Computed values

monoclinic Ba<sub>2</sub>LaSe<sub>4</sub>Sr (P2/m, #10) by r2SCAN+rVV10 -> shear modulus 28.9 GPa, elastic modulus (E) 72.7 GPa, transverse contraction ratio 0.26, ρ<sub>calc</sub> 5.28 g/cm^3, K 50.1 GPa, universal elastic anisotropy (A<sub>U</sub>) 1.4
M-GdNbO<sub>4</sub> by DFT (r2SCAN) -> shear modulus 59.4 GPa, elastic modulus (E) 156 GPa, transverse contraction ratio 0.32, ρ<sub>calc</sub> 6.85 g/cm^3, K 140 GPa, universal elastic anisotropy (A<sub>U</sub>) 0.79 [lab value: bulk modulus = 164 GPa (powder, high-pressure X-ray diffraction)]
alpha-S<sub>3</sub>Tb<sub>2</sub> by DFT (r2SCAN) -> shear modulus 41.6 GPa, elastic modulus (E) 108 GPa, transverse contraction ratio 0.29, ρ<sub>calc</sub> 6.32 g/cm^3, K 86.0 GPa, universal elastic anisotropy (A<sub>U</sub>) 0.29 [lab value: density = 6.35 g/cm³ (type A, calculated (X-ray) density)]
monoclinic P<sub>2</sub>SiTe<sub>3</sub>Y<sub>6</sub> (C2/m, #12) by r2SCAN+rVV10 -> shear modulus 49.3 GPa, elastic modulus (E) 121 GPa, transverse contraction ratio 0.23, ρ<sub>calc</sub> 5.32 g/cm^3, K 75.1 GPa, universal elastic anisotropy (A<sub>U</sub>) 0.76